Crystal  Space group  System  Theory  Cell volume per atom [Å3/atom]  measured
Ruddlesden-Popper strontium orthotitanate  -  -  rigid-ion Morse (force field)  14  volume = 13.58 Å³/atom (diffraction)
hexagonal La₂AuAl₃  P6₃/mmc  -  r²SCAN  22  -
monoclinic HfSn₂F₈  C2/m  -  r²SCAN+rVV10  17  -
orthorhombic SrGa₂Si₂O₈  Pnma  -  r²SCAN  14  SrGa2Si2O8 (C2/c): volume = 13.97 Å³/atom (diffraction)
orthorhombic ScFe₂Si₂  Pbcm  -  r²SCAN  13  volume = 13.44 Å³/atom (diffraction)
orthorhombic CsUWO₆  Imma  -  r²SCAN+U  18  -
monoclinic HgCrF₅  C2/c  -  r²SCAN+U  14  -
tetragonal NbMn₂Pt  P4/mmm  -  r²SCAN  15  -
monoclinic Ca₂BiFeO₆  C2/m  -  r²SCAN+U  13  -
Cu2Au  I4/mmm  -  r²SCAN  14  -
IrAu2Zn5  I4/mmm  -  r²SCAN  15  -
orthorhombic LiCoN  Pmn2₁  +1.5% (010) biaxial strain  r²SCAN  9  -